{"formula": "Sc₃SbTe₂", "sg": "R3̄m", "xc": "r²SCAN+rVV10, quasi-harmonic to first order, at constant pressure, with the electrons' part, if any", "r2SCAN isobaric heat capacity at 300 K [J/(mol K)]": 147.6}
{"formula": "KC4", "sg": "Immm", "xc": "r²SCAN+rVV10, quasi-harmonic to first order, at constant pressure, with the electrons' part, if any", "r2SCAN isobaric heat capacity at 300 K [J/(mol K)]": 62.5}
{"formula": "MnCo₃Ge₂", "sg": "P3̄m1", "xc": "r²SCAN, quasi-harmonic to first order, at constant pressure, with the electrons' part, if any", "r2SCAN isobaric heat capacity at 300 K [J/(mol K)]": 142.8}
{"formula": "NaSbTe2", "sg": "R-3m", "xc": "r²SCAN+rVV10, quasi-harmonic to first order, at constant pressure, with the electrons' part, if any", "r2SCAN isobaric heat capacity at 300 K [J/(mol K)]": 101.2}
{"formula": "zinc cobaltite (ZnCo2O4)", "sg": "R3m", "xc": "r²SCAN, quasi-harmonic to first order, at constant pressure, with the electrons' part, if any", "r2SCAN isobaric heat capacity at 300 K [J/(mol K)]": 130.9}
{"formula": "La2Cu2Al", "sg": "C2/c", "xc": "r²SCAN, quasi-harmonic to first order, at constant pressure, with the electrons' part, if any", "r2SCAN isobaric heat capacity at 300 K [J/(mol K)]": 125.5}
{"formula": "PtHfO₄", "sg": "P2/c", "xc": "r²SCAN, quasi-harmonic to first order, at constant pressure, with the electrons' part, if any", "r2SCAN isobaric heat capacity at 300 K [J/(mol K)]": 111.6}
{"formula": "Cs₂HgPdF₆", "sg": "Fm3̄m", "xc": "r²SCAN, quasi-harmonic to first order, at constant pressure, with the electrons' part, if any", "r2SCAN isobaric heat capacity at 300 K [J/(mol K)]": 237}
{"formula": "magnesium thioaluminate (MgAl2S4)", "sg": "I4̄", "xc": "r²SCAN+rVV10, quasi-harmonic to first order, at constant pressure, with the electrons' part, if any", "r2SCAN isobaric heat capacity at 300 K [J/(mol K)]": 147.7}
{"formula": "γ-magnesium orthogermanate (Mg2GeO4)", "xc": "r²SCAN, quasi-harmonic to first order, at constant pressure, with the electrons' part, if any", "r2SCAN isobaric heat capacity at 300 K [J/(mol K)]": 124.6}
{"formula": "ScNb3O6", "sg": "P6322", "xc": "r²SCAN, quasi-harmonic to first order, at constant pressure, with the electrons' part, if any", "r2SCAN isobaric heat capacity at 300 K [J/(mol K)]": 185}
{"formula": "Li₂CuP", "sg": "F4̄3m", "xc": "r²SCAN+rVV10, quasi-harmonic to first order, at constant pressure, with the electrons' part, if any", "r2SCAN isobaric heat capacity at 300 K [J/(mol K)]": 88.8}
{"formula": "PtGe₂O₆", "sg": "P4₂/mnm", "xc": "r²SCAN, quasi-harmonic to first order, at constant pressure, with the electrons' part, if any", "r2SCAN isobaric heat capacity at 300 K [J/(mol K)]": 155.7}
{"formula": "Zr₂NbAl", "sg": "Cmcm", "xc": "r²SCAN, quasi-harmonic to first order, at constant pressure, with the electrons' part, if any", "r2SCAN isobaric heat capacity at 300 K [J/(mol K)]": 97.2}
{"formula": "ordered Ga₀.₇₅Al₀.₂₅N", "sg": "Pm", "xc": "r²SCAN, quasi-harmonic to first order, at constant pressure, with the electrons' part, if any", "r2SCAN isobaric heat capacity at 300 K [J/(mol K)]": 34.0}
{"formula": "Sr4Re6O19", "sg": "I23", "xc": "r²SCAN, quasi-harmonic to first order, at constant pressure, with the electrons' part, if any", "r2SCAN isobaric heat capacity at 300 K [J/(mol K)]": 566}
{"formula": "CrNiAl₂", "sg": "P4/mmm", "xc": "r²SCAN, quasi-harmonic to first order, at constant pressure, with the electrons' part, if any", "r2SCAN isobaric heat capacity at 300 K [J/(mol K)]": 91.6}
{"formula": "cadmium aluminum oxide (CdAl2O4)", "sg": "R3̄", "xc": "r²SCAN, quasi-harmonic to first order, at constant pressure, with the electrons' part, if any", "r2SCAN isobaric heat capacity at 300 K [J/(mol K)]": 121.8, "measured": "CdAl2O4 (phase not stated): heat capacity 129.97 J/(mol K) (298 K)"}
{"formula": "HgPt₃O₆", "sg": "Cmmm", "xc": "r²SCAN, quasi-harmonic to first order, at constant pressure, with the electrons' part, if any", "r2SCAN isobaric heat capacity at 300 K [J/(mol K)]": 188}
{"formula": "Sr2ZnGe2O7", "sg": "P-421m", "xc": "r²SCAN, quasi-harmonic to first order, at constant pressure, with the electrons' part, if any", "r2SCAN isobaric heat capacity at 300 K [J/(mol K)]": 235}
{"formula": "Rb2NaGaF6", "sg": "Fm-3m", "xc": "r²SCAN, quasi-harmonic to first order, at constant pressure, with the electrons' part, if any", "r2SCAN isobaric heat capacity at 300 K [J/(mol K)]": 229}
{"formula": "copper(II) metavanadate (CuV2O6)", "sg": "P2₁/c", "xc": "r²SCAN, quasi-harmonic to first order, at constant pressure, with the electrons' part, if any", "r2SCAN isobaric heat capacity at 300 K [J/(mol K)]": 162.9, "measured": "CuV2O6 (P-1): heat capacity 175.1 J/(mol K) (powder, 320 K, DSC)"}
{"formula": "ZnCr2O4", "sg": "Fd-3m", "xc": "r²SCAN, quasi-harmonic to first order, at constant pressure, with the electrons' part, if any", "r2SCAN isobaric heat capacity at 300 K [J/(mol K)]": 128.1, "measured": "heat capacity 128.6 J/(mol K) (powder, 298.15 K, DSC)"}
{"formula": "CaWN₂", "sg": "P6₃/mmc", "xc": "r²SCAN, quasi-harmonic to first order, at constant pressure, with the electrons' part, if any", "r2SCAN isobaric heat capacity at 300 K [J/(mol K)]": 72.4}